First-principles data

| compound | space group | system | theory | remark | result | measured |
|---|---|---|---|---|---|---|
| orthorhombic ordered Mg₀.₅Cd₀.₅Se | Pna2₁ | temperature: 300 | r2SCAN meta-GGA | - | lattice thermal conductivity along the c axis at 300 K (BTE, r2SCAN) 5.27 W/(m·K) | - |
| tetragonal HgVC₄N₄S₄ | I4̄ | - | PBEsol+DMFT | - | largest long-lived d-shell local moment in the paramagnetic state 1.584 Bohr magnetons; largest instantaneous d-shell moment m_inst 2.050 Bohr magnetons | - |
| ScSb | P63/mmc | started as wurtzite | HISS | - | K0 56 GPa | ScSb (Fm-3m): bulk modulus = 58 GPa (powder, synchrotron X-ray diffraction under pressure) |
| CdI2-type nickel ditelluride | - | - | r2SCAN meta-GGA | - | Drude plasma frequency 4.7 eV; RMS Fermi speed 0.63 ×10⁶ m/s; Fermi-level density of states g(EF) summed over spin 0.49 per eV per atom; EPC constant λ 0.47; λtr 0.49; λtr-weighted median phonon energy 11 meV | - |
| C15 UMn₂ (100) | - | terminated by half a layer of U over 2 Mn | r2SCAN meta-GGA | - | isotropic surface stress f (tensile positive) -0.1 N/m | - |
| La4Au3Zn | Pmm2 | - | r2SCAN meta-GGA | - | lowest zone-center optical phonon frequency (negative if imaginary) 17.19 1/cm | - |
| Sr2Pd7Al12 | P-6 | - | r2SCAN meta-GGA | - | bare Drude plasma energy 3.60 eV; unscreened plasma energy (minimum over polarisation directions) 2.51 eV; lowest plasmon excitation energy 15.07 eV; localised surface plasmon Q factor (−ε1/ε2) for 633 nm light 0.19; solar energy absorption of an opaque layer 39 %; VLT (10 nm film) 29 % | - |
| tetragonal Hg₄BeSe₅ | I4̄ | - | r2SCAN+rVV10 | - | modulus of rigidity (G) 17.7 GPa; E 48.1 GPa; transverse contraction ratio 0.36; calculated density 7.72 g/cm³; bulk modulus (K) 57.6 GPa; elastic anisotropy (universal index) 1.0 | - |
| orthorhombic Ba₅P₄ | Cmce | +1.5% biaxial strain in the (001) plane | CHGNet 0.3.0+D3(BJ) (machine-learned potential) | - | atomic volume 32 Å^3/atom | unstrained Ba5P4 (Pnma): volume = 32.10 Å³/atom (diffraction) |
| Ba2Sn3Bi4 | P-1 | - | r2SCAN+rVV10 | - | elastic tensor component C44 12.7 GPa; elastic tensor component C55 1.8 GPa; elastic tensor component C66 34.3 GPa; elastic tensor component C14 1.1 GPa; elastic tensor component C15 0.1 GPa; elastic tensor component C16 -0.3 GPa | - |
| cubic Mn₂Pt₂O₇ | Fd3̄m | - | r2SCAN+U | may be too low, without LO-TO splitting | ω_max 782 1/cm | - |
| β1-trinickel silicide | - | - | r2SCAN meta-GGA | - | magnetization M 0.0 μ_B/atom | - |
| orthorhombic Ag₂SiTe₃ | Cmc2₁ | - | r2SCAN+rVV10 and r2SCAN | signs depend on the cell's orientation | piezoelectric strain constant d15 -4.4 pC/N; piezoelectric strain constant d24 -4.4 pC/N; piezoelectric strain constant d31 2.5 pC/N; piezoelectric strain constant d32 -2.9 pC/N; piezoelectric strain constant d33 -1.3 pC/N | - |
| two-layer NbSe₂Br₂ | - | - | r2SCAN+rVV10 | this method failed a lab check: work of separation | W_sep 0.233 J/m² | - |
| rhombohedral Pu₂RhCu₃ | R3̄m | - | r2SCAN meta-GGA | - | electric field gradient Vzz at Rh -9.13 ×10²¹ V/m²; asymmetry parameter of the electric field gradient at Rh 0.19; electric field gradient Vzz at Cu -4.21 ×10²¹ V/m²; asymmetry parameter of the electric field gradient at Cu 0.23; magnitude of the Cu quadrupole coupling constant 22.4 MHz; highest nuclear quadrupole resonance frequency of copper 11.3 MHz | - |
| Au3TaSe4 | P-43m | - | r2SCAN+rVV10 | - | atomic volume 27 Å^3/atom | - |